First-principles data

compound & symmetry & system & method & remark & result & experiment \\
\hline
Y3SbSe6 & P21/m & - & r²SCAN+rVV10 & - & mass density 4.94 g/cc; formation energy with respect to competing phases 73 meV per atom; E$_{coh}$ per atom 4.85 eV/atom & - \\
tantalum oxide phosphate & Pna2$_{1}$ & - & r²SCAN & - & volume per atom 14.5 Å³/atom & TaO(PO4) (P21/c): volume 14.08 Å³/atom (diffraction) \\
Sn$_{3}$SiO$_{8}$ & Immm & - & PBEsol & - & electron effective mass m* 0.22 m_0 & - \\
Ga$_{2}$TeSe & R3m & isolated sheet, 4-layer & LDA & - & energy of cleavage 0.19 J m-2 & - \\
BeAl2C2 & P-3m1 & - & PET-OMat-S (machine-learned potential) & - & heat of formation 0.20 eV/atom & - \\
Cs$_{2}$GeI$_{4}$ & Cmcm & - & PBE & - & mass density 4.06 g/cc; formation energy with respect to competing phases 11 meV per atom; E$_{coh}$ per atom 2.53 eV/atom & - \\
CuLi$_{2}$N & P6/mmm & - & r²SCAN & - & heat of formation -0.33 eV/atom & - \\
Er2Si2O7 & C2/m & - & HSE06 & 4f levels left out & calculated electronic band gap 6.70 eV & - \\
GaPdLi$_{2}$ & F$\bar{4}$3m & - & rev-vdW-DF2 & - & volume per atom 14.1 Å³/atom & - \\
rock-salt CaSe & Fm-3m & -3% biaxial strain in the (001) plane, other dimensions held & TASK & - & calculated E$_{g}$^dir 4.076 eV & unstrained CaSe (Fm-3m): smallest direct gap 4.9 eV \\
Zn$_{4}$Au$_{5}$Pd$_{2}$Sc$_{3}$ & R$\bar{3}$m & - & r²SCAN & - & volume per atom 16.7 Å³/atom & - \\
Na$_{3}$PSe$_{2}$S$_{2}$ & P2$_{1}$2$_{1}$2 & - & r²SCAN & - & mass density 2.91 g/cc; formation energy with respect to competing phases 6 meV per atom; E$_{coh}$ per atom 3.18 eV/atom & - \\
Nb$_{4}$K$_{2}$O$_{11}$ & R3c & - & r²SCAN & - & volume per atom 12.4 Å³/atom & - \\
CuSi$_{2}$P$_{3}$ & Imm2 & - & r²SCAN & - & volume per atom 17.9 Å³/atom & - \\
tantalum disulphide & - & isolated sheet, bilayer, 180° twist, S on top of S & rev-vdW-DF2 & - & DOS near E$_{F}$ (about ±0.2 eV) 0.512 states/eV per atom; binding energy per unit area between the two layers 0.283 J m-2 & - \\
manganese bismuthide & P6$_{3}$/mmc & Sb-for-Bi substitution (Sb$_{Bi}$), 25% Sb substitution & r²SCAN & doubtful & DOS near E$_{F}$ (about ±0.4 eV) 0.381 states/eV per atom; spin polarization near the Fermi level 14.83 % & - \\